Ca4HfC9 (Im-3m) / DFT (r2SCAN) / modulus of rigidity 74 GPa / Young's modulus 187 GPa
CsCuZrSe3 (Cmcm) / r2SCAN with spin–orbit coupling (remark: The undoped crystal's own electrons and holes change the coefficient by 10 μV/K or more up to 10¹⁹ per cm³ at 600 K and up to 10¹⁹ at 900 K, and the second set's often at heavier doping and lower temperature too. Those values hang on the gap, and on giving electrons and holes the same relaxation time. r2SCAN usually makes a gap too narrow. HSE06 gives these bands a gap of 0.95 eV) / intrinsic charge-carrier density (ni, 300 K) 3.3e+15 cm^-3 / intrinsic charge-carrier density (ni, 600 K) 1.1e+18 cm^-3 / intrinsic charge-carrier density (ni, 900 K) 9.6e+18 cm^-3
P6/mmm SrPd5(0001) on Fm-3m NiSi2(110) / r2SCAN+rVV10 / work of separation (WoS) 3.63 J m-2 / minimum distance across the interface d_min 2.28 Å / Φ(SrPd5) − Φ(NiSi2) 0.379 eV
TlZnScSe3 (Cmcm) / hybrid DFT (HSE06) / calculated bandgap 2.37 eV
RbLiTe (P4/nmm) / hybrid DFT (HSE06) (remark: doubtful) / hole effective mass (harmonic mean over directions) 0.774 mₑ
Pt2Ge (P31m), Be on the Ge site (Be(Ge)) (site 1 of 2), substituted fraction x = 1/9 / DFT (r2SCAN) / D(E) averaged from about 0.4 eV below to about 0.4 eV above EF 0.312 states/eV per atom
Ti3NbGa2C2 (P3m1) / DFT (r2SCAN) / modulus of rigidity 119 GPa / Young's modulus 286 GPa / Poisson's ratio 0.20 / D_calc 6.02 g/cm3 / bulk modulus B 161 GPa / Ranganathan–Ostoja-Starzewski anisotropy index 0.03
Ga4NbO8 (C2/m) / DFT (r2SCAN) / bulk-to-shear modulus ratio 2.24 / longitudinal wave velocity 6.88 km s⁻¹ / transverse sound velocity 3.64 km s⁻¹ / Debye velocity 4.07 km s⁻¹ / Debye temperature θD 537 K / κph,min 1.5 W m-1 K-1
BeSiN2(010) [Pna21]/HfO2(10-1) [P21/c] heterojunction / r2SCAN+rVV10 with HSE06 band edges / valence band offset of BeSiN2 with respect to HfO2 1.18 eV / conduction band offset of BeSiN2 with respect to HfO2 2.01 eV
Pt(100) [Fm-3m] grown on Co3O4(100) [Fd-3m] / r2SCAN+rVV10 / minimum distance across the interface d_min 1.96 Å / interface dipole barrier 0.19 eV
YVO4(100) [I41/amd] grown on TbVO4(100) [I41/amd] / r2SCAN+rVV10 / work of separation (WoS) 1.60 J m-2 / minimum distance across the interface d_min 2.29 Å / interface dipole barrier -0.00201 eV
Ti2ScN (R3m) / DFT (PBEsol) / calculated bandgap 0.00 eV
orthorhombic magnesium silicon nitride, Si 2p level, reference: silicon, in space group 227 / DFT (r2SCAN) / core-electron binding energy (CEBE) measured from the VB top 99.27 eV / core-electron binding energy shift (ΔCEBE) 0.48 eV / initial-state BE shift -1.04 eV / final-state relaxation component of ΔBE 1.52 eV
stannite-type Cu2CdSnTe4, vacancy on the Cu sublattice (V(Cu)) / r2SCAN+rVV10 with HSE06 band edges / ε(0/1−) − Ev 0.04 eV / Ec − ε(0/1−) 0.67 eV
ZnMn2GaO6 (P1), calculated at 600 K / r2SCAN+U / cubic anharmonic force as a percentage of the harmonic force at classical thermal displacements 21 / four-phonon scattering as a percentage of all scattering of heat-carrying phonons 11 / percentage of lattice thermal conductivity from wave-like tunnelling 15
zinc nitride (P63mc) / hybrid DFT (HSE06) / calculated direct gap Eg^dir 0.58 eV [expt.: Zn3N2 (Ia-3): optical gap 1.28 eV (film, optical transmission)]
Ti3NbC2P2 (P3m1) / DFT (r2SCAN) / ⟨q_Bader⟩(Ti) 1.64 e / ⟨q_Bader⟩(Nb) 1.57 e / ⟨q_Bader⟩(C) -1.93 e / ⟨q_Bader⟩(P) -1.32 e
film of CoAl(110) on polar orthorhombic hafnia-type HfO2(210) / r2SCAN+rVV10 / metal–substrate distance 1.66 Å
VMoSi3C5 (P3m1) / SCAN+rVV10 / E_f -0.02 eV atom⁻¹
crystalline NbTaN2 on amorphous Al2O3 with 7 O/nm² between them / DFT (r2SCAN) (remark: a learned potential made the glass; this method failed its lab check) / gate electrode EWF 5.893 eV
TlBeScS3 (Cmcm) / hybrid DFT (HSE06) / calculated direct gap Eg^dir 2.76 eV / bandgap calculated with spin–orbit coupling (SOC) 2.46 eV / calculated direct band gap with SOC 2.75 eV
LaRu4Sb12 (Im-3) / HSE06, corrected for spin-orbit coupling / E_f -0.50 eV atom⁻¹
Rb3KTl2Br6 (C2/m) / hybrid DFT (HSE06) / calculated direct gap Eg^dir 4.52 eV / bandgap calculated with spin–orbit coupling (SOC) 4.30 eV / calculated direct band gap with SOC 4.30 eV
Ti6ON (P-31c) / DFT (r2SCAN) / ⟨q_Bader⟩(Ti) 0.56 e / ⟨q_Bader⟩(O) -1.48 e / ⟨q_Bader⟩(N) -1.90 e